First-principles data

formula, space group, system, experiment, method, result
SrZn2N2, P-3m1, -, -, PBEsol, lowest optical phonon at the zone centre (negative if imaginary) 129.2 cm⁻¹; mean linear thermal expansion coefficient at 300 K 12.02 10⁻⁶/K; thermal expansion coefficient across the c axis at 300 K 10.96 10⁻⁶/K; thermal expansion coefficient along the c axis at 300 K 14.16 10⁻⁶/K; mean Grüneisen parameter at 300 K 1.641; heat capacity at constant pressure at 300 K 108.95 J/(mol K)
Al2AsP, P3m1, -, -, PBEsol, lowest optical phonon at the zone centre (negative if imaginary) 82.56 cm⁻¹; mean linear thermal expansion coefficient at 300 K 3.057 10⁻⁶/K; mean Grüneisen parameter at 300 K 0.442; heat capacity at constant pressure at 300 K 85.72 J/(mol K); entropy at 298.15 K 98.88 J/(mol K)
rock-salt CsF, Fm-3m, -, "linear thermal expansion coefficient = 32 10⁻⁶/K (298 K), Grüneisen parameter = 1.49 (298.15 K, thermodynamic), heat capacity = 52 J/(mol K) (298 K), standard entropy = 92.8 J/(mol K) (298 K)", LDA, mean linear thermal expansion coefficient at 300 K 25.34 10⁻⁶/K; mean Grüneisen parameter at 300 K 1.605; heat capacity at constant pressure at 300 K 50.08 J/(mol K); entropy at 298.15 K 87.98 J/(mol K)
C15 NaAu₂, -, -, -, PBEsol, lowest optical phonon at the zone centre (negative if imaginary) 59.82 cm⁻¹; mean linear thermal expansion coefficient at 300 K 15.34 10⁻⁶/K; mean Grüneisen parameter at 300 K 1.964; heat capacity at constant pressure at 300 K 75.42 J/(mol K); entropy at 298.15 K 131.64 J/(mol K)
HfRuNiSi₂, No. 119, -, -, PBEsol, lowest optical phonon at the zone centre (negative if imaginary) 116.2 cm⁻¹; mean linear thermal expansion coefficient at 300 K 7.749 10⁻⁶/K; mean Grüneisen parameter at 300 K 1.826; heat capacity at constant pressure at 300 K 111.30 J/(mol K); entropy at 298.15 K 136.45 J/(mol K)
Th2Zn17, R-3m, -, melting point = 1288 K (thermal analysis in sealed Ta crucibles), "PET-MAD corrected by r²SCAN, by thermodynamic integration", heat of fusion by a potential corrected by DFT 336 kJ/mol; change of volume on melting by a potential corrected by DFT 9.2 %; melting point 1238 K
In₂AlN₃, No. 164, -, -, PET-OMAD-S (machine-learned potential), lowest optical phonon at the zone centre (negative if imaginary) 114.0 cm⁻¹; mean linear thermal expansion coefficient at 300 K 12.35 10⁻⁶/K; thermal expansion coefficient across the c axis at 300 K 13.96 10⁻⁶/K; thermal expansion coefficient along the c axis at 300 K 9.116 10⁻⁶/K; mean Grüneisen parameter at 300 K 2.316; heat capacity at constant pressure at 300 K 124.20 J/(mol K)
TaMo₃, No. 123, -, -, PBEsol, lowest optical phonon at the zone centre (negative if imaginary) 130.1 cm⁻¹; mean linear thermal expansion coefficient at 300 K 4.950 10⁻⁶/K; thermal expansion coefficient across the c axis at 300 K 4.635 10⁻⁶/K; thermal expansion coefficient along the c axis at 300 K 5.579 10⁻⁶/K; mean Grüneisen parameter at 300 K 1.589; heat capacity at constant pressure at 300 K 94.92 J/(mol K)
ScTiN₂, No. 123, -, -, PET-OMAD-S (machine-learned potential), mean linear thermal expansion coefficient at 300 K 6.644 10⁻⁶/K; mean Grüneisen parameter at 300 K 1.545; heat capacity at constant pressure at 300 K 73.56 J/(mol K); entropy at 298.15 K 56.56 J/(mol K)
Zn₂SO, No. 115, -, -, PET-OMAD-S (machine-learned potential), mean linear thermal expansion coefficient at 300 K 5.410 10⁻⁶/K; mean Grüneisen parameter at 300 K 0.689; heat capacity at constant pressure at 300 K 86.72 J/(mol K); entropy at 298.15 K 106.00 J/(mol K)
ZrPtSi, No. 62, -, -, "PBEsol, quasi-harmonic to first order, at constant pressure, with the electrons' part, if any", heat capacity at constant pressure at 300 K by PBEsol 69.0 J/(mol K)
Yb₂NiAg₂Zn₄, No. 8, -, -, "PBEsol, quasi-harmonic to first order, at constant pressure, with the electrons' part, if any", heat capacity at constant pressure at 300 K by PBEsol 231.3 J/(mol K)
3R-calcium digermanide (CaGe2), -, -, -, PBEsol, lowest optical phonon at the zone centre (negative if imaginary) 143.1 cm⁻¹; mean linear thermal expansion coefficient at 300 K 12.25 10⁻⁶/K; thermal expansion coefficient across the c axis at 300 K 10.71 10⁻⁶/K; thermal expansion coefficient along the c axis at 300 K 15.33 10⁻⁶/K; mean Grüneisen parameter at 300 K 1.204; heat capacity at constant pressure at 300 K 72.21 J/(mol K)
Hf2MoRe3, Amm2, -, -, "PET-MAD, harmonic (on a structure that the potential relaxed and DFT didn't)", ratio of the lowest phonon gap's upper edge to its lower (1 if there is no gap) by a learned potential 1; zero-point energy by a learned potential 24.0 meV per atom; vibrational entropy at 298 K by a learned potential 233.4 J/(mol K); harmonic heat capacity at 298 K by a learned potential 144.6 J/(mol K)
Li₂CoO₂F, No. 164, -, -, "r²SCAN+U, harmonic, at constant volume", harmonic heat capacity at 298 K by r2SCAN+U 109.2 J/(mol K)
CaPb3, Pm-3m, -, -, PET-OMAD-S (machine-learned potential), lowest optical phonon at the zone centre (negative if imaginary) 42.00 cm⁻¹; mean linear thermal expansion coefficient at 300 K 23.92 10⁻⁶/K; mean Grüneisen parameter at 300 K 2.050; heat capacity at constant pressure at 300 K 102.80 J/(mol K); entropy at 298.15 K 211.88 J/(mol K)
rock-salt ScSb, Fm-3m, -, -, PBEsol, mean linear thermal expansion coefficient at 300 K 11.53 10⁻⁶/K; mean Grüneisen parameter at 300 K 1.550; heat capacity at constant pressure at 300 K 48.46 J/(mol K); entropy at 298.15 K 69.98 J/(mol K)
TaSiC₂, No. 156, -, -, PBEsol, lowest optical phonon at the zone centre (negative if imaginary) 139.2 cm⁻¹; mean linear thermal expansion coefficient at 300 K 2.244 10⁻⁶/K; mean Grüneisen parameter at 300 K 0.595; heat capacity at constant pressure at 300 K 69.24 J/(mol K); entropy at 298.15 K 68.16 J/(mol K)
ordered Mg₂Sn₀.₅Ge₀.₅, No. 123, -, -, PET-OMAD-S (machine-learned potential), mean linear thermal expansion coefficient at 300 K 18.15 10⁻⁶/K; mean Grüneisen parameter at 300 K 1.477; heat capacity at constant pressure at 300 K 72.03 J/(mol K); entropy at 298.15 K 99.33 J/(mol K)
TiW2NiB3, Cmcm, -, -, "PBEsol, harmonic", ratio of the lowest phonon gap's upper edge to its lower (1 if there is no gap) by PBEsol 1.11; zero-point energy by PBEsol 69.6 meV per atom; vibrational entropy at 298 K by PBEsol 124.6 J/(mol K)
L12-ordered CuAu₃, -, -, -, PET-OMAD-S (machine-learned potential), lowest optical phonon at the zone centre (negative if imaginary) 85.32 cm⁻¹; mean linear thermal expansion coefficient at 300 K 17.01 10⁻⁶/K; mean Grüneisen parameter at 300 K 3.082; heat capacity at constant pressure at 300 K 102.08 J/(mol K); entropy at 298.15 K 177.68 J/(mol K)
Tl₂DyCuSe₃, No. 160, element: Cu, -, "PBEsol, harmonic", ratio of the lowest phonon gap's upper edge to its lower (1 if there is no gap) by PBEsol 1; zero-point energy by PBEsol 18.4 meV per atom; vibrational entropy at 298 K by PBEsol 336.7 J/(mol K); harmonic heat capacity at 298 K by PBEsol 170.1 J/(mol K); mean frequency of Cu's vibrations by PBEsol 123 cm⁻¹; root-mean-square displacement of Cu along one axis at 298 K by PBEsol 0.136 Å
CuPt, No. 187, -, -, PET-OMAD-S (machine-learned potential), entropy at 298.15 K 74.72 J/(mol K)
La2NiGa10, I4/mmm, -, -, "PBEsol, quasi-harmonic to first order, at constant pressure, with the electrons' part, if any", heat capacity at constant pressure at 300 K by PBEsol 320 J/(mol K)